Simulation summary

Crystal  Space group  System  Functional  Remark  Result  expt.
PbSnTe2  R-3m, #166  -  Boltzmann equation in r2SCAN+rVV10  -  share of the lattice thermal conductivity that is tunnelling between modes at 300 K by the Boltzmann equation in r2SCAN 21.00 %; ratio of the lattice thermal conductivity in r2SCAN with dispersion forces at 300 K in the best direction to that in the worst 1.03; lattice thermal conductivity in r2SCAN with dispersion forces at 300 K in the worst direction 1.11 W/(m K); mean width of the phonons, as a share of their frequency, in r2SCAN with dispersion forces at 300 K 6.5 %; mean lattice thermal conductivity at 300 K by the Boltzmann equation in r2SCAN 1.14 W/(m K)  Pb0.5Sn0.5Te (alloy, Fm-3m): thermal conductivity 0.77 W/(m K) (295 K, less the electrons' part)
ScZrRhPd  F-43m, #216  -  r2SCAN meta-GGA  -  volume 17.7 Å³/atom  -
Bi12RuO20  I23, #197  -  r2SCAN meta-GGA  -  largest electrons' part of the Pockels coefficient 2.38 pm/V; refractive index 2.538  -
FrNa2AsTe4  I-42m, #121  -  PET-MAD-S 1.6 (machine-learned potential)  -  elastic constant C44 3.07 GPa; Poisson's ratio (Hill average) 0.368; longitudinal speed of sound in a polycrystal 2.321 km/s; transverse speed of sound in a polycrystal 1.062 km/s; elastic Debye temperature 103.5 K  -
Sc11Mg9Pt4  Cmmm, #65  -  r2SCAN meta-GGA  -  net spin moment (with spin-orbit coupling) 1.12 μB per formula unit  -
Sr2In2Ga  C2/m, #12  -  r2SCAN meta-GGA  -  bulk modulus 37 GPa  -
CuC4N2H4Cl2  C2/m, #12  (100)-oriented surface, outermost layer 2 H, subsurface Cl  r2SCAN+rVV10  -  outer atoms move out from slab middle (H) 0.07 Å  -
Cu2HgGeS3Se  Cm, #8  -  DFT (PBEsol)  -  volume 20.2 Å³/atom  -
Cd3Hg3S2Se4  P-3m1, #164  -  vdW-DF-cx  -  density of states within about 0.4 eV of the Fermi level 0.353 states/eV per atom  -
hexagonal La2O3  -  nearest-neighbor N(O)–H(i) pair  HSE06 hybrid DFT  -  metastable transition level above valence band (-1/-2) 3.26 eV; metastable transition level below conduction band (-1/-2) 2.05 eV  -
ScNb3Ru4  Pmmm, #47  -  r2SCAN meta-GGA  -  net magnetic moment 0.06 μB/atom  -
Ca5CrN5  Pbcm, #57  -  r2SCAN meta-GGA  -  electrons per atom (filled shells, Cr 3d) 4.3; band centre from the valence band top (filled shells, Cr 3d) -4.37 eV; electrons per atom (filled shells, N 2p) 4.6; band centre from the valence band top (filled shells, N 2p) -3.32 eV  -
Ag2CuAsSe4  I-42m, #121  -  r2SCAN meta-GGA  -  density 5.72 g/cm³; energy above competing phases 52 meV/atom; cohesive energy 2.93 eV/atom  -
YScO3  Pnma  Mg on Y's site, in the growth that favours it most  r2SCAN with HSE06 band edges  -  formation energy with Fermi level in mid gap -0.18 eV  -
Ti3VIr2  Pmmm, #47  -  r2SCAN meta-GGA  -  electrons per atom (filled shells, Ti 3d) 2.9; band centre from the Fermi level (filled shells, Ti 3d) -2.43 eV; electrons per atom (filled shells, V 3d) 4.0; band centre from the Fermi level (filled shells, V 3d) -1.43 eV; electrons per atom (filled shells, Ir 5d) 8.0; band centre from the Fermi level (filled shells, Ir 5d) -3.81 eV  -
ordered RhPSe0.5S0.5  P21, #4  -  HSE06 hybrid DFT  -  density 6.778 g/cm³; mean distance to the nearest neighbour 2.249 Å; lattice constant a 5.703 Å; lattice constant b 5.705 Å; lattice constant c 5.705 Å; β of the conventional cell 90.58 °  -
BaCu3GaS4  P3221, #154  -  r2SCAN meta-GGA  -  field gradient Vzz (Ba) 6.78 ×10²¹ V/m²; field gradient's asymmetry (Ba) 0.41; quadrupole coupling size (Ba) 38.7 MHz; highest NQR line (Ba) 19.9 MHz; field gradient Vzz (Ga) 2.83 ×10²¹ V/m²; field gradient's asymmetry (Ga) 0.73  -
InSe(0001) [P63/mmc]/K2MgH4(001) stack  -  -  r2SCAN+rVV10  -  work of separation 0.20 J/m²; shortest distance across 3.23 Å; interface dipole 0.51 eV  -
Ca2Cu4GaSi3  P-4m2, #115  neutral V(Si) (4-fold site), 30-atom cell, chemical potentials of the pure elements  r2SCAN meta-GGA  doubtful  formation energy 1.54 eV  -
Mg2PdAl  P63/mmc  (0001) surface, 17.2 Å film  r2SCAN+SOC  doubtful: it includes the strain energy of another functional's geometry  surface energy 0.84 J/m2  -
Y8NiSe4S3  R-3m, #166  -  r2SCAN meta-GGA  -  colour CIELAB (L*) 60; colour CIELAB (a*) 11; colour CIELAB (b*) 13; colour CIELAB (C*) 17  -
Zr6MnAs2  P-62m, #189  -  r2SCAN meta-GGA  -  electrons per atom (filled shells, Zr 4d) 3.1; band centre from the Fermi level (filled shells, Zr 4d) -1.70 eV; electrons per atom (filled shells, Mn 3d) 5.7; band centre from the Fermi level (filled shells, Mn 3d) -2.40 eV; electrons per atom (filled shells, As 4s) 1.5; band centre from the Fermi level (filled shells, As 4s) -11.63 eV  -
SrGaSbO5  C2/c, #15  -  r2SCAN shifted to the HSE06 gap  -  refractive index at 589 nm (at 28° from c) 1.83; refractive index at 589 nm (at 52° from a) 1.84; refractive index at 589 nm (along b) 1.86  -
AgInTeSe  Cc, #9  for T = 300 K  r2SCAN+rVV10  -  frequency below which heat is carried (50%) 19 cm-1; frequency below which heat is carried (90%) 74 cm-1  -